rock-salt TiC (space group Fm-3m), +0.8% biaxial strain in the (110) plane
functional: PBEsol
remark: without LO-TO splitting
highest zone-center phonon: 542 cm-1

α-ThCl$_4$
functional: HSE06
calculated band gap: 5.4 eV

CsK$_2$Lu$_3$O$_6$ (space group Cmcm)
functional: HSE06
formation energy: -2.8 eV/atom

Mn$_6$BeB$_2$ (space group I4/mcm)
functional: r2SCAN
formation energy: -0.2 eV/atom

ordered GaTe$_{0.25}$Se$_{0.75}$ (space group Cm), two-dimensional crystal, 2 ML
functional: MACE-MPA-0+D3(BJ) (machine-learned potential)
cleavage energy: 0.3 J/m2

LaYPt$_4$Ga$_4$ (space group P4mm), under 8 GPa pressure
functional: r2SCAN
remark: doubtful
density of states at the Fermi level: 0.526 states/eV per atom

LiAcSb2Te (space group P4/nmm)
functional: r²SCAN+rVV10
share of sunlight that a flat surface absorbs: 43 %
plasmonic quality −ε1/ε2 at 1064 nm: 2.34
reflectance at 1064 nm: 67 %
transmittance of daylight through a film 10 nm thick: 68 %
contrast of the reflectance between polarisations at 1064 nm: 70 points

Li$_3$CuCl$_4$ (space group I4/mmm)
functional: r²SCAN+rVV10
volume: 16 Å³/atom

thortveitite (Sc$_2$Si$_2$O$_7$)
functional: HSE06
calculated least direct gap: 6.57 eV
density: 3.39 g/cm³
energy above competing phases: -26 meV/atom
observed: density = 3.39 g/cm³

ZrMnSb (space group F$\bar{4}$3m)
functional: PBE
largest atomic moment: 2.18 μB
magnetisation: 0.38 T
size of the spin polarisation at Fermi level: 100 %
lead of parallel spins over the best other order: 93 meV per magnetic atom

cristobalite-type BPO4 (space group I-4)
functional: PW91
remark: doubtful
hole mass (harmonic mean over directions): 3.753 m_e

KBSe$_3$ (space group Cc), spin-unpolarized
functional: r²SCAN+rVV10
formation energy: -0.6 eV/atom

VTa$_3$N$_4$ (space group P$\bar{6}$m2)
functional: PET-OMAD-S (machine-learned potential)
shear modulus (Hill average): 207.5 GPa
Young's modulus (Hill average): 510.5 GPa
elastic constant C11: 577.0 GPa
elastic constant C12: 174.0 GPa
elastic constant C13: 152.6 GPa
elastic constant C33: 733.5 GPa

bcc W, +1% isotropic strain within the (111) plane
functional: r2SCAN
resistivity at 300 K: 5 μΩ cm
observed: unstrained W (body-centered cubic, Im-3m): resistivity = 5.5 μΩ cm

rock-salt MgO
functional: PBE
volume: 10 Å³/atom
observed: volume = 9.44 Å³/atom (diffraction)

VNbN$_2$ (space group P$\bar{6}$m2), in the HfNbN$_2$ lattice
functional: PBEsol
resistivity from phonons at 300 K (in the basal plane): 41.02 μΩ cm
resistivity from phonons at 300 K (along c): 41.34 μΩ cm
electron-phonon coupling constant λ: 0.342
electrons' mean free path at 300 K: 5.063 nm